DFT results

crystal	space group	system	theory	remark	result	measured
AlCoPtY3Mg3	P-6, #174	-	LDA	doubtful	density of states within about 0.2 eV of the Fermi level 0.938 states/eV per atom	-
niobium(110)/wurtzite-structured beryllium oxide (10−10) interface	-	-	r²SCAN+rVV10	this method failed a lab check: a work of adhesion's change between two substrates	work of separation 1.04 J/m²; work of adhesion (at most twice the metal's surface energy) 1.04 J/m²; contact angle 126 degrees	-
CaLaRhAu	Amm2	-	r²SCAN	-	highest NQR line (La) 2.48 MHz; field gradient Vzz (Rh) -6.80 ×10²¹ V/m²; field gradient's asymmetry (Rh) 0.55	-
SnPd2CaSi	I4mm, #107	-	HSE	-	volume 20.0 Å³ per atom	-
CuNa5I4	I4/mmm, #139	temperature: 300, bands: hse06, carriers: holes, doping: 19	strained cells' levels (r²SCAN, without spin-orbit coupling)	-	holes' deformation potential 0.7 eV	-
Ga4Cu4Zr3	Immm, #71	-	r²SCAN	-	absorption of a small sphere in water (400 to 700 nm) 16 μm²/μm³; absorption of a small sphere in water (700 to 1350 nm) 5.2 μm²/μm³	-
Heusler Co2MnGe	-	+1.5% biaxial strain in the (001) plane	PBEsol+SOC	-	density of states within about 0.2 eV of the Fermi level 0.320 states/eV per atom; largest spin moment on one atom 3.008 μB; largest orbital moment on one atom, in size 0.029 μB	unstrained Co2MnGe (Fm-3m): ordered moment = 3.25 μB (for Mn, XMCD)
TiZr2SiO8	Imm2, #44	-	HSE	-	formation energy -3.20 eV per atom	-
Pu2UF8	C2/m, #12	-	r²SCAN+U	-	calculated band gap with spin-orbit coupling 0.00 eV	-
PdCs2As2	Cmcm, #63	-	r²SCAN+rVV10 and r²SCAN	-	mean longitudinal polar phonon 11 meV	-
Hf2MgO5	Cmcm, #63	-	r²SCAN	-	shear modulus 69 GPa; Young's modulus 181 GPa	-
AuAgScY	P4mm, #99	-	r²SCAN	-	shear modulus 32.9 GPa; Young's modulus 88.0 GPa; Poisson ratio 0.34; density 8.48 g/cm³; hydrostatic bulk modulus 90.6 GPa; universal anisotropy index 0.15	-
AlInPSb	P-4m2, #115	-	r²SCAN	-	volume 27.3 Å³ per atom	-
Ga3Sc5	C2/m, #12	-	r²SCAN	-	density 4.31 g/cm³	-
lutetium(0001)/indium monoselenide (0001) [P-6m2] interface	-	-	r²SCAN+rVV10	this method failed a lab check: work of separation	work of separation 2.19 J/m²	-
NbSbO4	Pna21	Pm on Sb's site, in the growth that favours it most	r²SCAN with HSE06 band edges	-	formation energy with Fermi level at valence band top (charge 0) 0.74 eV	-